formula, symmetry, system, theory, remark, result, expt.
monoclinic Ti4GaAl, "C2/m, #12", -, r2SCAN, -, computed E_gap 0.00 eV, -
LaGaOS2, Pca21, -, r2SCAN, -, magnitude of CQ(Ga) 38.5 MHz; highest zero-field quadrupole resonance frequency of the Ga nuclei 19.4 MHz; principal component of the electric field gradient at the oxygen site 0.36 ×10²¹ V/m²; O-site field-gradient asymmetry parameter 0.54; magnitude of CQ(O) 0.224 MHz; highest zero-field quadrupole resonance frequency of the O nuclei 0.064 MHz, -
monoclinic RuRhSi2, "Cm, #8", -, r2SCAN, -, "ε″ (interband, 3 eV) 18; ε″ (interband, 5 eV) 9.9", -
rhombohedral Y2PSe, "R-3m, #166", -, r2SCAN, -, shear modulus G 56.8 GPa; Young's modulus E 140 GPa; ν 0.23; mass per unit volume 5.09 g/cm^3; bulk modulus 85.5 GPa; universal anisotropy index (5G_V/GR + KV/KR − 6) 0.66, -
chalcopyrite ZnSiAs2, "I-42d, #122", -, HSE06, -, smallest HSE06 direct gap between the first and second conduction bands near the band edge (up to 5 eV) 0.15 eV, -
monoclinic Al(TeO3)F, "P2_1/c, #14", -, r2SCAN + SOC, -, VB spin splitting 0.00 meV; valence-band spin-splitting coefficient α 0.00 eV Å; SOC-induced conduction-band spin splitting 0.00 meV; conduction band spin splitting parameter αc 0.00 eV Å, -
cubic Pu3SnC, "Pm-3m, #221", -, r2SCAN, -, lightness (L*) 75; colour parameter a* -1; color parameter b* 0.00; CIELAB chroma 1, -
rhombohedral Ba6PtAu2Zn, "R3, #146", -, r2SCAN, -, elastic stiffness C15 -1.5 GPa, -
monoclinic Zn3TeSe2, "Cc, #9", "Fe substituting for Zn, Wyckoff position 4a at (0.03, 0.41, 0.02), chemical potentials most favourable to the defect", r2SCAN+rVV10 with HSE06 band edges, -, formation energy E_f of the defect with charge +1 for a Fermi level at the top of the valence band -0.14 eV; formation energy E_f of the defect with charge 0 for a Fermi level at the top of the valence band 0.42 eV; formation energy E_f of the defect with charge -1 for a Fermi level at the top of the valence band 2.39 eV, -
C12H11Cl2HgNO3, P-1, -, HSE06, -, computed E_gap 3.45 eV, -
rock-salt PbTe, -, under uniaxial strain of +1.5% in the [110] direction, DSH, -, computed E_gap 0.88 eV, "unstrained PbTe (rock salt, Fm-3m): band gap = 0.19 eV (4 K, earlier experiment)"
FeSi-type OsSi, "P2_13, #198", p-type carriers, HSE06 + SOC, -, Seebeck coefficient at 300 K and a carrier concentration of 1e+18 cm⁻³ 562 μV/K; Seebeck coefficient at 300 K and a carrier concentration of 1e+19 cm⁻³ 365 μV/K; Seebeck coefficient at 300 K and a carrier concentration of 1e+20 cm⁻³ 179 μV/K; Seebeck coefficient at 300 K and a carrier concentration of 1e+21 cm⁻³ 56 μV/K, -
monoclinic Li3Ta12O31, "Pm, #6", -, r2SCAN, -, mean atoms-in-molecules (AIM) charge on Li 0.91 e; mean atoms-in-molecules (AIM) charge on Ta 3.02 e; mean atoms-in-molecules (AIM) charge on O -1.26 e, -
tetragonal Ca2Zn7Al, "P-4m2, #115", -, r2SCAN, "metallic, and in good metals electrons carry most of the heat", B/G 2.64; speed of sound (longitudinal) 4.36 km/s; shear wave velocity 2.19 km/s; average sound velocity 2.45 km/s; T_Debye 275 K; minimum phonon thermal conductivity 0.69 W m-1 K-1, -
trigonal Sr2SCl2, "P-3m1, #164", -, HSE06+D3, -, lowest ω_opt(Γ) (< 0 if imaginary) 70.71 cm^-1, -
triclinic FeSc2VO6, "P1, #1", -, r2SCAN+U, -, maximum spin moment within an atomic sphere 3.37 Bohr magnetons, -